First-principles data

PBEsol predicts that coloradoite (HgTe) has a bulk elastic modulus of 42 GPa. Measurements on it find a bulk modulus of 43 GPa (zincblende).
PBEsol predicts that SiSn₂ (I4₁/amd, no. 141) has a bulk elastic modulus of 66 GPa.
MACE-MPA-0 (machine-learned potential) gives AlGa₂InO₆ (R3, no. 146) a bulk elastic modulus of 186 GPa.
PBEsol predicts that CuSn (P6₃/mmc, no. 194) (in the unit cell of AlCu) has a bulk elastic modulus of 341 GPa.
r2SCAN gives O₇SrTm₂U (Cmcm, no. 63) a bulk elastic modulus of 135 GPa.
PET-OMat-S (machine-learned potential) gives NiRuSi₂ (P4/mmm, no. 123) a bulk elastic modulus of 208 GPa.
AM05 predicts that ω-Hf has a bulk elastic modulus of 115 GPa. When Hf (phase not stated) is measured, the bulk modulus is 109 GPa (298 K, isothermal).
r2SCAN gives AlBeNaO₃ (Cc, no. 9) a bulk elastic modulus of 142 GPa.
r2SCAN+rVV10 predicts that CsNO₃Si₂ (P6₃22, no. 182) has a bulk elastic modulus of 92 GPa.
PBEsol predicts that Hg₂SeTe (R3m, no. 160) has a bulk elastic modulus of 46 GPa.
PBEsol gives NiAg3 (P-6m2) a bulk elastic modulus of 136 GPa.
PET-OMat-S (machine-learned potential) gives BaFe₂O₆Sn (P4/mmm, no. 123) a bulk elastic modulus of 140 GPa.
r2SCAN predicts that AsCs₂O₆V (Pmc2₁, no. 26) has a bulk elastic modulus of 25 GPa.
PBEsol predicts that AlB2-type B₂Zr (at a pressure of 7.5 GPa) has a bulk elastic modulus of 280 GPa. Experiment gives B2Zr (P6/mmm) at ambient pressure a bulk modulus of 218 GPa.
PBEsol predicts that zincblende SeZn (F4̄3m, no. 216) (-2.4% axial strain in the [001] direction) has a bulk elastic modulus of 68 GPa. When unstrained SeZn (zincblende, F-43m) is measured, the bulk modulus is 62.4 GPa.
PET-OMat-S (machine-learned potential) gives FeCoNi (C2/m) a bulk elastic modulus of 169 GPa. Experiment gives FeCoNi (alloy, Fm-3m) a bulk modulus of 177 GPa (from single-crystal sound velocities).
PET-OMAD-S (machine-learned potential) gives C₂TaZr (P4/mmm, no. 123) a bulk elastic modulus of 261 GPa.
PBEsol predicts that B2NP (P3m1) has a bulk elastic modulus of 224 GPa.
PBEsol predicts that MgRu2 (Fd-3m) has a bulk elastic modulus of 180 GPa.
PBEsol gives HfNbC2 (P4/mmm) a bulk elastic modulus of 284 GPa.
MACE-MPA-0 (machine-learned potential) gives TaRhCoAl (P4mm) a bulk elastic modulus of 219 GPa.
r2SCAN gives CeCoSi2 (Cmcm) a bulk elastic modulus of 133 GPa.
r2SCAN predicts that Rh₃Sn (P6₃/mmc, no. 194) has a bulk elastic modulus of 223 GPa.
PET-OMAD-S (machine-learned potential) gives B1 CsF (at a pressure of 2 GPa) a bulk elastic modulus of 35 GPa. Measurements on CsF (Fm-3m) at ambient pressure find a bulk modulus of 25 GPa (295 K, average of room-temperature measurements in Landolt-Börnstein).